Calculated properties

When LiHgBr3 [Pnma] is calculated with HSE06, the calculated least direct gap is 3.12 eV.
When ZnGaSn2 [R3m] is calculated with r2SCAN, the reflectance (450 nm) is 72 %, the reflectance (550 nm) is 69 %, the reflectance (633 nm) is 75 % and the reflectance (650 nm) is 76 %.
We ran r²SCAN with HSE06 band edges on Co substituting for Zn in CuZn2AlSe4 [I-42m] (in the growth that favours it most) and found that its formation energy with Fermi level in mid gap is -0.08 eV.
We ran HSE06 on RbLiTeCl6 [P312] and found that its calculated least direct gap is 3.88 eV, its calculated band gap with spin-orbit coupling is 3.49 eV and its calculated least direct gap with spin-orbit coupling is 3.50 eV.
When CaIn [Pm-3m] is calculated with r2SCAN, the nearest neighbours (Ca–In) is 3.32 Å.
When AgHgPS4 (10-1) [Pc] (terminated by a half-occupied layer of S, with S and AgHgP beneath, from the bulk band edges) is calculated with r2SCAN, the surface ionization energy is 6.67 eV.
We ran r²SCAN+rVV10 on InGaAl2Br8 [P-3m1] and found that its quadrupole coupling size (Ga) is 3.39 MHz, its highest NQR line (Ga) is 1.70 MHz, its field gradient Vzz (Al) is -1.08 ×10²¹ V/m², its field gradient's asymmetry (Al) is 0.00, its quadrupole coupling size (Al) is 3.84 MHz and its highest NQR line (Al) is 1.15 MHz.
When a K self-interstitial in K2TiO3 [Cmcm] is calculated with r²SCAN with HSE06 band edges (remark: further charges may be stable), the emission width at 300 K (hole capture at charge 0) is 0.68 eV.
When MoO3 [Pna21] (at 300 K) is calculated with r2SCAN, the lattice thermal conductivity within one 100 nm grain (a) is 3.5 W/(m K), the lattice thermal conductivity within one 100 nm grain (b) is 3.2 W/(m K) and the lattice thermal conductivity within one 100 nm grain (c) is 6.0 W/(m K).
When holes in the valence band of Al2GeO4 [Ama2] is calculated with HSE06 with spin–orbit coupling, the Seebeck coefficient at 900 K (doping 1e+18 per cm³) is 814 μV/K, the Seebeck coefficient at 900 K (doping 1e+19 per cm³) is 616 μV/K, the Seebeck coefficient at 900 K (doping 1e+20 per cm³) is 418 μV/K and the Seebeck coefficient at 900 K (doping 1e+21 per cm³) is 222 μV/K.
We ran r2SCAN on YNbPt6 [P4/mmm] and found that its mean Bader charge (Y) is 1.81 e, its mean Bader charge (Nb) is 1.75 e and its mean Bader charge (Pt) is -0.59 e.
We ran r2SCAN on CaCo2SiGa [I4mm] (on the lattice of CaCo2SiSb) and found that its mean distance to the nearest neighbour is 2.456 Å and its mean distance from the Ga site to its 4 nearest neighbours is 2.364 Å.
We ran HSE06 on CuAlTeSe [Cc] and found that its calculated least direct gap is 2.18 eV, its density is 5.00 g/cm³ and its energy above competing phases is 16 meV/atom.
When Cs3AgCo2Br8 [P-3m1] is calculated with HSE06, the calculated band gap is 3.52 eV.
We ran r²SCAN, Reuss's bound, as under hydrostatic pressure on eitelite Na2Mg(CO3)2 and found that its bulk modulus is 73 GPa. In experiments on it, the bulk modulus is 68.6 GPa (single crystal, synchrotron single-crystal XRD in a diamond-anvil cell).
We ran r²SCAN+rVV10 on Rb2PH [Pnma] and found that its distance to the next valence band is 0.00 eV.